Simulation summary

Compound  Space group  System  Functional  Remark  Result  experiment
β-GaS  P6_3/mmc, #194  -  MS2  -  shear modulus (isotropic average) 12.1 GPa; polycrystalline elastic modulus E 29.2 GPa; ν (polycrystalline) 0.208; elastic stiffness constant C11 111 GPa; elastic stiffness constant C12 27.0 GPa; elastic stiffness constant C13 2.0 GPa  C11 = 122 GPa (Brillouin scattering by Polian et al.), C12 = 33.4 GPa (Brillouin scattering by Polian et al.), C13 = 15 GPa (295 K, ultrasound)
V8O15  P-1, #2  -  r2SCAN+U  -  modulus of rigidity 102 GPa; elastic modulus 263 GPa; lateral contraction ratio ν 0.29; mass density 4.65 g/cm3; hydrostatic bulk modulus 207 GPa; universal anisotropy index (5G_V/GR + KV/KR − 6) 0.36  -
YbF2  P4_2/mnm, #136  -  DFT (r2SCAN)  -  total magnetic moment per atom 0.00 μB per atom  -
SnWS4  P-4m2, #115  -  TPSS  -  electronic DOS in a window of about ±0.4 eV centered on the Fermi energy 0.347 states/eV per atom  -
YMnPt6  P4/mmm, #123  point defect Cu_Pt (next to 4 Mn and 8 Pt), 1/24 substitution  PBEsol+DMFT  -  highest long-lived on-site d-electron moment in the paramagnetic (PM) phase 4.053 μ_B; maximum equal-time d-shell moment 4.143 μ_B  -
HfV2SiC4  P3m1  -  DFT (PBEsol)  -  theoretical band gap Eg 0.00 eV  -
corundum-type In2O3  R-3c  S on O's site  r2SCAN with HSE06 band edges  further charges may be stable  E_CBM - E(4+/2+) 1.66 eV; E(2+/0) - E_VBM 1.31 eV; E_CBM - E(2+/0) 1.43 eV  -
CuAuSe3S  P2_1/m, #11  -  hybrid DFT (HSE06)  -  theoretical minimum direct energy gap 1.20 eV; theoretical SOC-corrected band gap 0.62 eV; theoretical direct band gap with SOC 1.22 eV  -
Fe5B2Si  I4/mcm, #140  at a pressure of 6 GPa  DFT (PBEsol)  -  total magnetic moment per atom 0.95 μB per atom  Fe5B2Si (tetragonal Cr5B3 type, I4/mcm) at ambient pressure: saturation moment per atom = 1.133 μB (ceramic, 5 K, SQUID magnetometry)
C2/m Nb6C5(11-1) on Pm-3m LuMg(110)  -  -  r2SCAN+rVV10  -  work of separation 3.65 J m⁻²; shortest film–substrate distance 2.18 Å; contact potential difference Φ(Nb6C5) − Φ(LuMg) 0.54 eV  -
Sc2TiRe3  R-3m  -  DFT (r2SCAN)  -  atomic volume 17.4 Å^3/atom  -
FeGa3  P4_2/mnm, #136  -  DFT (r2SCAN)  -  mean atoms-in-molecules (AIM) charge on Fe -0.48 e; mean atoms-in-molecules (AIM) charge on Ga 0.16 e  -
monolayer PtS2 on TiTe2  -  -  r2SCAN+rVV10  -  Wad (unrelaxed) 0.261 J m⁻²; vertical distance between the monolayer and the surface 3.463 Å; contact work function 4.995 eV; vacuum level change (sheet-covered minus bare surface) 0.096 eV  -
V(PO4)(OH)  P-1  -  r2SCAN+U  -  formation enthalpy -2.23 eV/atom  -
spinel ZnSc2O4  -  point defect F_O, at the allowed chemical potentials that minimize its formation energy  r2SCAN with HSE06 band edges  -  E_form (EF at midgap) -0.31 eV  -
RbMgScSe3  P2_1/m, #11  -  r2SCAN+rVV10 shifted to the HSE06 gap  -  RI (long-wavelength limit) 2.23; electronic dielectric constant 4.99; optical constant n at 589 nm 2.38; long-wavelength birefringence 0.136; Δn at 589 nm 0.194; Abbe's number 10  -
C15H8Br2O3  P-1, #2  -  r2SCAN+rVV10  -  formation enthalpy -0.13 eV/atom  -
TlNiInF6  P312  -  r2SCAN+U  -  magnitude of the Ni spin magnetic moment with spin-orbit coupling 1.75 μ_B; total spin magnetic moment with spin-orbit coupling 2.00 μB per formula unit  -
La2Co3Ni  R-3m, #166  -  r2SCAN with spin–orbit coupling  -  Co orbital moment for magnetization along the c axis 0.064 μ_B; local orbital moment on La for spin quantisation along the a axis -0.005 μ_B; local orbital moment on Co for spin quantisation along the a axis 0.063 μ_B  -
VCrC2  R-3m, #166  -  DFT (r2SCAN)  -  principal EFG component Vzz at the V site -0.53 ×10²¹ V/m²; asymmetry parameter η of the V EFG tensor 0.58; modulus of the vanadium nuclear quadrupole coupling e²Qq/h 0.672 MHz; highest V NQR frequency 0.139 MHz; principal EFG component Vzz at the Cr site -1.89 ×10²¹ V/m²; asymmetry parameter η of the Cr EFG tensor 0.72  -
Mn2Sb3  R-3c  -  hybrid DFT (HSE06)  -  total magnetic moment per atom 1.22 μB per atom  -
Cu2CdSiTe2S2  Fmm2, #42  point defect P_Si  r2SCAN with HSE06 band edges  -  0–0 transition energy for hole capture starting from charge state 0 0.76 eV; relaxation energy E_rel (hole capture, initial charge 0) 0.36 eV; average vibrational quantum for hole capture by a center of charge 0 20 meV; lower limit of the Huang-Rhys parameter for hole capture at q = 0 17.7; classical barrier ΔEb for non-radiative hole capture in the 0 charge state 0.11 eV; luminescence peak if a centre of charge 0 captures a hole radiatively 0.40 eV  -
ScRuAl2  P2_1/m, #11  -  DFT (r2SCAN)  -  average interband ε₂ between 800 and 2500 nm 32  -
C13H17Cl2NO  P2_1, #4  -  r2SCAN+rVV10 shifted to the HSE06 gap  -  E_onset (direct absorption, α = 1/μm) 5.11 eV; theoretical onset energy in excess of the band gap Eg 0.02 eV; E_onset (direct absorption, α = 10/μm) 5.35 eV; linear absorption coefficient (direct transitions, 589 nm) 0.00 per μm; photovoltaic efficiency limit of a 0.5 μm film from direct optical transitions 0.0 %  -